DFT results

compound; symmetry; system; functional; remark; result; measured
Ge(TeO3)2; P21/c; free holes; r2SCAN + spin-orbit coupling; -; "highest power factor over relaxation time (300 K) 8.6 ×10¹⁰ W/(m K² s); highest power factor over relaxation time (600 K) 13 ×10¹⁰ W/(m K² s); highest power factor over relaxation time (900 K) 14 ×10¹⁰ W/(m K² s)"; -
beta-GeSe2; P21/c; substitutional arsenic on the selenium site, 4e (0.43, 0.17, 0.4); r2SCAN+rVV10 with HSE06 band edges; -; "zero phonon line (hole capture at charge -1) 1.32 eV; relaxation energy (hole capture at charge -1) 0.27 eV; mean phonon energy (hole capture at charge -1) 24 meV; classical barrier to nonradiative capture (hole capture at charge -1) 1.04 eV; emission peak if radiative (hole capture at charge -1) 1.06 eV; emission width at 300 K (hole capture at charge -1) 0.29 eV"; -
Ti6NbMoC4; R3m; -; DFT (PBEsol); -; "lowest optical phonon at the zone centre (negative if imaginary) 185.2 cm⁻¹; resistivity from phonons at 300 K (in the basal plane) 49.69 μΩ cm; resistivity from phonons at 300 K (along c) 56.26 μΩ cm; electron-phonon coupling constant λ 0.492; electrons' mean free path at 300 K 2.894 nm"; -
Ti2Sn(0001) surface; P63/mmc; Ti termination above TiSn; DFT (r2SCAN); -; work function 3.05 eV; -
Sr2AuZn7; P-4m2; -; DFT (r2SCAN); -; "states at the Fermi level per eV per atom of its element (Sr 4d) 0.96; states at the Fermi level per eV per atom of its element (Au 5d) 0.065; states at the Fermi level per eV per atom of its element (Zn 3d) 0.007"; -
C15H17N3O2S; P-1; -; r2SCAN+rVV10; -; "nearest neighbours (H–N) 1.01 Å; nearest neighbours (C–H) 1.08 Å; nearest neighbours (O–N) 1.23 Å; nearest neighbours (C–N) 1.35 Å; nearest neighbours (C–C) 1.37 Å; nearest neighbours (C–S) 1.68 Å"; -
TeO3; Pnna; -; DFT (r2SCAN); -; static permittivity 8.6; -
CdGa2O4; P-42m; under biaxial strain of +2.4% in the (001) plane, other dimensions fixed; DFT (r2SCAN); -; theoretical smallest direct gap 1.856 eV; unstrained CdGa2O4 (Fd-3m): band gap = 3.5 eV (powder, diffuse reflectance)
GaAl2(PO4)3; C2; -; DFT (r2SCAN); -; "strongest Raman line 225 cm-1; strongest Raman line percent of area 17; strongest Raman line efficiency 19 ×10⁻⁹ per cm per sr; total Raman efficiency 110 ×10⁻⁹ per cm per sr; mean electronic permittivity 2.41"; -
Ca3Mn2CoRu3Sb6; F222; -; PBEsol+DMFT; -; "largest lasting moment of a d shell in the paramagnet 2.976 μB; largest instantaneous moment of a d shell 3.240 μB"; -
SrIn2WTe6; P-3m1; -; DFT (r2SCAN); -; "density 6.40 g/cm³; energy above competing phases 259 meV/atom; cohesive energy 3.24 eV/atom; states at Fermi level 0.28 per eV per atom"; -
Cs6BaI8; R-3; -; r2SCAN+rVV10; -; "mean Bader basin volume (Cs) 40.3 Å³; mean Bader basin volume (Ba) 29.1 Å³; mean Bader basin volume (I) 58.7 Å³"; -
Cu2MgI4; P-42m; -; r2SCAN+rVV10; -; theoretical band gap 2.42 eV; -
sulphotsumoite (Bi3Te2S); -; dilute substitutional boron on the sulfur site; r2SCAN+rVV10; with a chemical potential of -0.75 eV for the replaced atom; heat of solution from its element 3.34 eV; -
Y2AuZn2; C2/m; -; DFT (r2SCAN); -; "reflectance (450 nm) 44 %; reflectance (550 nm) 55 %; reflectance (633 nm) 62 %; reflectance (650 nm) 64 %"; -
CrPd3; I4/mmm; (001) in-plane biaxial strain of -1.6%; SevenNet-l3i5 (machine-learned potential); -; "energy relative to the unstrained cell 4.166 meV/atom; mean in-plane stress, positive in tension -2.946 GPa"; -
ZnCdSe (Zn content 6.25%)/MgSe interface, pseudomorphic on MgSe0.6875Te0.3125(001); -; -; HSE06 + spin-orbit coupling; -; "electron barrier from the first layer into the second 1.24 eV; hole barrier from the first layer into the second 0.729 eV; theoretical first layer's gap 1.41 eV; theoretical second layer's gap 3.38 eV"; -
Li4FeHfO6; C2; -; r2SCAN+U; -; "hole mass (at 16° from the normal to the ab plane) 1.7 m_e; hole mass (along b) 1.8 m_e; hole mass (at 16° from a) 32 m_e"; -
Ba2GaNbO6; Fm-3m; -3% biaxial strain in the (111) plane; DFT (r2SCAN); -; static permittivity 25.0; -
SbF3; Cm; NSP calculation; r2SCAN+rVV10; -; volume 14.7 Å³ per atom; SbF3 (Ama2): volume = 16.76 Å³/atom (diffraction)
SrPdIn6; P4/mmm; -; DFT (r2SCAN); -; "shear modulus 20.8 GPa; Young's modulus 55.3 GPa; Poisson ratio 0.33; density 7.06 g/cm³; hydrostatic bulk modulus 53.3 GPa; universal anisotropy index 0.12"; -
Fm-3m HoTe(100) on Pm-3m ZrRh3(100); -; -; r2SCAN+rVV10; -; "work of separation 3.11 J/m²; shortest distance across 2.50 Å; contact potential -1.55 eV"; -
Na2TiTeO6; R-3; -; CAM-B3LYP+SOC; -; bulk modulus 172 GPa; -
CsRb2TeF; P4/mmm; -; DFT (r2SCAN); -; r2SCAN gap without the coupling 2.70 eV; -